compound; space group; system; method; remark; volume [Å³/atom]; expt.
PbMg2CdTeSSe2; P1; -; r²SCAN; -; 29.6; -
FeBi3O7; C2221; -; rMS-RPBEl; not the ground state; 14.0; -
C6H7AuN4; P-1; -; r2SCAN+rVV10; -; 11.0; volume 12.07 Å³/atom (295 K, diffraction)
Ba2Co2PaO6; R-3m; -; r2SCAN+U; -; 16.8; -
PbHfS3; Pm-3m; -; PET-OMat-S (machine-learned potential); -; 24.4; PbHfS3 (Pnma): volume 23.40 Å³/atom (diffraction)
Y2Ru2Zn; Immm; -; GGA-PBEsol; -; 19.3; -
HfZrSn2As2; I-4m2; -; GGA-PBEsol; -; 21.0; -
Sc3Hf2N4; R-3m; uniaxially strained by +0.5% along [0001]; HSE; -; 12.9; -
Sr2Ni3P4; P-4m2; -; r²SCAN; -; 16.6; -
Nb3Co; P4/mmm; -; MACE-MPA-0 (machine-learned potential); -; 16.4; -
SrAl2SiO3N2; P212121; -; r²SCAN; -; 12.5; -
NbPd2Cu; I4/mmm; -; r²SCAN; -; 14.6; -